DFT results

We ran r2SCAN meta-GGA on scandium tin antimonide (Sc5Sn2Sb) [I4/mcm] and found that its average volume per atom is 23.4 Å^3/atom. When a randomly substituted solid solution of Mo0.744Sn0.256S2 [R3m] is calculated with r²SCAN+rVV10 (remark: The semilocal gap was 0.12 eV narrower at other k-points than at the end members' valleys, so the gap is too wide by about that), the average volume per atom is 19.4 Å^3/atom. When ordered HgTe0.75Se0.25 [Pm] is calculated with r²SCAN+D3(BJ), the average volume per atom is 31.9 Å^3/atom. When Ba2RuIr3O12 [Cm] is calculated with r2SCAN meta-GGA, the average volume per atom is 14.1 Å^3/atom. We ran MACE-MPA-0 (machine-learned potential) on Ga3AlSb3N [Pmm2] and found that its average volume per atom is 23.8 Å^3/atom. We ran DFT (PBEsol) on NaAgMnH6 [F-43m] and found that its average volume per atom is 8.7 Å^3/atom. When ordered Ge0.4Sn0.6 [R3m] ((0001) plane strained biaxially by +4.5%) is calculated with PET-OMAD-S (machine-learned potential), the average volume per atom is 31.6 Å^3/atom. We ran r²SCAN0 on Ca3SiO [Imma] and found that its average volume per atom is 20.7 Å^3/atom. Measurements on Ca3SiO (Pnma) find a volume of 20.98 Å³/atom (diffraction). When the U-V-Mo-Tc compound U8VMo2Tc [Pmmm] is calculated with r²SCAN+rVV10, the average volume per atom is 17.4 Å^3/atom. We ran r2SCAN meta-GGA on ScHfNb2C4 [R3m] and found that its average volume per atom is 11.8 Å^3/atom. We ran rVV10 on C4H16Cl6N2Pt [Immm] (at a pressure of 2 GPa) and found that its average volume per atom is 11.5 Å^3/atom. We ran r2SCAN meta-GGA on the La-Ni-Rh compound La4Ni2Rh [Fdd2] and found that its average volume per atom is 25.4 Å^3/atom. We ran DFT (PBEsol) on sodium lutetium selenide (NaLuSe2) [R-3m] and found that its average volume per atom is 24.0 Å^3/atom. When AgSiTeO6 [C2/c] is calculated with r2SCAN meta-GGA, the average volume per atom is 11.4 Å^3/atom. We ran r2SCAN meta-GGA on VMn2Co [P4/mmm] and found that its average volume per atom is 12.5 Å^3/atom. When vanadium tungsten oxide (V2WO6) [Pbcn] is calculated with r²SCAN+U, the average volume per atom is 10.6 Å^3/atom. When V2WO6 (P42/mnm) is measured, the volume is 10.54 Å³/atom (diffraction).